cotunnite (PbCl2) (Pnma): calculated and measured properties

### Transverse speed of sound
| source | value | notes |
|---|---|---|
| experiment | 1.323 km/s | orthorhombic, 298 K, isotropic Hill average from single-crystal constants, Brillouin scattering elastic constants |
| r²SCAN | 1.386 km/s | calculated |
| PET-OMAD-S (machine-learned potential) | 1.251 km/s | calculated |
| r2SCAN+rVV10 | 1.46 km/s | calculated |
| PBEsol | 1.305 km/s | calculated |

### Heat capacity at 300 K
| source | value | notes |
|---|---|---|
| experiment | 77.1 J/(mol K) | heat capacity, C23, 298.15 K |
| experiment | 18.35 cal/(mol K) | heat capacity, 298 K |
| experiment | 18.5 cal/(mol K) | heat capacity, 298 K |
| r²SCAN | 75.27 J/(K mol PbCl2) | calculated |
| PET-OMAD-S (machine-learned potential) | 74.55 J/(K mol PbCl2) | calculated |
| PBEsol | 74.88 J/(K mol PbCl2) | calculated |

### Volume
| source | value | notes |
|---|---|---|
| experiment | 25.91 Å³/atom | diffraction |
| vdW-DF3-opt2 | 25.9 Å³/atom | calculated |
| BLYP | 53.91 Å³/atom | calculated |
| LAK | 27.77 Å³/atom | calculated |
| LDA | 24.22 Å³/atom | calculated |
| r2SCAN+D3 | 26.01 Å³/atom | calculated |
| PET-MAD (a learned potential that was trained on r2SCAN), at its own relaxed structure and not DFT's | 26.85 Å³/atom | calculated |
| rVV10 | 26.64 Å³/atom | calculated |
| HSE06 | 27.59 Å³/atom | calculated |
| r²SCAN | 26.71 Å³/atom | calculated |
| PET-OMAD-S (machine-learned potential) | 25.64 Å³/atom | calculated |
| PBEsol | 25.55 Å³/atom | calculated |
| BEEF-vdW | 29.15 Å³/atom | calculated |
| r2SCAN+SOC | 26.81 Å³/atom | calculated |
| PBE0 | 27.55 Å³/atom | calculated |